First-principles data

According to r2SCAN meta-GGA, SrCu2SiSe4 (I222) has a hole mass along the b-axis of 0.30 m_e, a hole eff. mass (c direction) of 0.50 m_e and a hole effective mass along [100] of 0.67 m_e.
According to r2SCAN+rVV10, triclinic C16H12N2NiO8S4 (P-1, triclinic) has a hole effective mass mh* at 2° from [100] of 11 m_e.
At the r2SCAN+rVV10 level, hexagonal MoS2 (moly disulfide) (P-6m2, hexagonal) shows a basal-plane hole effective mass of 0.79 m_e and a hole eff. mass (c direction) of 1.4 m_e. In experiments on MoS2 (2H, P63/mmc), the hole mass is 0.8 m_e (in the basal plane, 20 K, ARPES).
At the r2SCAN meta-GGA level, Mg2GaO2(BO3) (Pbam) shows a hole effective mass along [100] of 2.8 m_e, a hole eff. mass (c direction) of 3.0 m_e and a hole mass along the b-axis of 9.3 m_e.
At the r2SCAN+rVV10 level, rhombohedral MgGeBr4 (R-3m, rhombohedral) shows a basal-plane hole effective mass of 1.3 m_e and a hole eff. mass (c direction) of 13 m_e.
According to r2SCAN meta-GGA, tetragonal KLiBeS2 (I-4m2, tetragonal) has a basal-plane hole effective mass of 1.1 m_e and a hole eff. mass (c direction) of 2.7 m_e.
At the r2SCAN meta-GGA level, triclinic AgAuBr2F3 (P-1, triclinic) shows a hole effective mass mh* at 3° from [100] of 0.32 m_e, a hole effective mass at 13° from [011] of 2.9 m_e and a hole effective mass at 14° from [01−1] of 21 m_e.
At the r2SCAN+rVV10 level, tetragonal Rb4Ca3Cl10 (I4/mmm, tetragonal) shows a basal-plane hole effective mass of 5.1 m_e and a hole eff. mass (c direction) of 5.0 m_e.
At the r2SCAN meta-GGA level, Cu(HSO4)2 (P21/c) shows a hole mass along the b-axis of 2.3 m_e, a hole effective mass at 13° from [101] of 2.7 m_e and a hole effective mass at 18° from [10−1] of 12 m_e.
According to r2SCAN+U, orthorhombic NaFe(PO4)F (Pbcn, orthorhombic) has a hole eff. mass (c direction) of 19 m_e and a hole effective mass along [100] of 38 m_e.
According to r2SCAN meta-GGA, CsBO2 (R-3c) has a basal-plane hole effective mass of 13 m_e and a hole eff. mass (c direction) of 12 m_e.
At the r2SCAN meta-GGA level, monoclinic Na3Np2PuS6 (C2/m, monoclinic) shows a hole effective mass mh* at 2° from [100] of 0.89 m_e, a hole mass along the b-axis of 2.4 m_e and an effective mass of holes at 2° to the ab-plane normal of 17 m_e.